Simulation summary

crystal; symmetry; case; expt.; functional; result
tetragonal ScTaN2O; P4mm, No. 99; at 10 GPa; -; HSE06; "lattice constant a 3.819 Å; lattice constant c 4.305 Å; density 7.139 g/cm³; mean distance to the nearest neighbour 1.952 Å; mean distance from the Sc site to its 4 nearest neighbours 2.124 Å"
cubic ThS; Fm-3m, No. 225; -; a = 5.682 Å (face-centred cubic); vdW-DF3-opt2; lattice constant a 5.693 Å
Ru2TiGe; Fm-3m; -; a = 6.034 Å (polycrystal, 300 K, powder X-ray diffraction); SCAN; lattice constant a 6.017 Å
tetragonal Zn3P2S8; P-4n2, No. 118; -; a = 7.823, c = 9.053 Å (diffraction); HSE06; "lattice constant a 7.901 Å; lattice constant c 9.126 Å"